Simulation summary

Task: estimate the DFT-LDA result for FeNiB2 (Amm2) (-1.2% uniaxial strain along [010]).
Answer: electronic density of states near the Fermi level (within about 0.2 eV) 0.488 states/eV per atom, Fermi velocity averaged over the Fermi surface 2.330 10⁵ m/s, near-E_F spin polarization -0.70 %, maximum local spin moment 0.427 μ_B, strain-induced change in total energy 0.787 meV/atom and stress along the uniaxial loading direction (positive for tension) -2.966 GPa

Q: What does r2SCAN meta-GGA give for the ZnSc2Al2O7(11-20) surface (R3m)?
A: The E_surf is 1.40 J m-2.

Q: What does DFT (PBEsol) give for rock-salt LaS (Fm-3m) ((001) plane strained biaxially by -2.4%)?
A: The electronic density of states near the Fermi level (within about 0.2 eV) is 0.526 states/eV per atom, the Fermi velocity averaged over the Fermi surface is 7.330 10⁵ m/s, the polarization-averaged intraband plasma energy is 6.051 eV, the intraband plasma frequency ω_p (E ∥ ab) is 6.149 eV, the ω_p ∥ c is 5.849 eV and the direction-averaged ρλ is 10.80 10⁻¹⁶ Ω m².

Q: What does r2SCAN meta-GGA give for WRuGe2 (Fm-3m)?
A: The electronic density of states near the Fermi level (within about 0.2 eV) is 1.087 states/eV per atom, the Fermi velocity averaged over the Fermi surface is 3.631 10⁵ m/s, the arithmetic mean of the Voigt and Reuss shear moduli is 33.62 GPa, the E_VRH is 95.97 GPa, the single-crystal elastic constant C11 is 323.2 GPa and the single-crystal elastic constant C12 is 169.3 GPa.

Q: What does r2SCAN meta-GGA give for Ta (Im-3m) (at 8 GPa)?
A: The theoretical energy gap is 0.00 eV.
Experiment gives Ta (Im-3m) at ambient pressure a band gap of 0 eV (a metal, no gap).

Q: What does HSE06@PBE give for ordered AlP0.5Sb0.5 (P3m1) (under an applied pressure of 0.5 GPa)?
A: The theoretical minimum direct energy gap is 0.908 eV.

Task: estimate the evGW0 from r²SCAN result for RbNa2BO3 (Pmmn).
Answer: smallest direct gap from eigenvalue self-consistent GW0 7.14 eV

Q: What does r2SCAN meta-GGA give for Li3Ge (R-3m)?
A: The bandwidth of hyperbolic dispersion is 0.33 eV, the chroma is 10, the CIE 1976 lightness (L*) is 67, the a* value is 8, the b* is 6 and the minimum plasma energy over polarizations is 1.49 eV.

Q: What does DFT (PBEsol) give for C15 SrIr2?
A: The bulk modulus is 168 GPa.
As measured, it has a bulk modulus of 148.7 GPa (cubic Laves phase C15 (MgCu2 type)).

Task: estimate the PW91 result for B4 MgSe (remark: doubtful: it includes the strain energy of another functional's geometry).
Answer: ΔE relative to the B1 phase -20.62 meV/atom

Task: estimate the r2SCAN meta-GGA result for Ti3Ru2Ir (P-3m1).
Answer: net spin moment 0.00 Bohr magnetons per atom

Q: What does r2SCAN meta-GGA give for CsCuO (Cmcm)?
A: The cell volume per atom is 26.1 Å3/atom.
As measured, it has a volume of 25.60 Å³/atom (diffraction).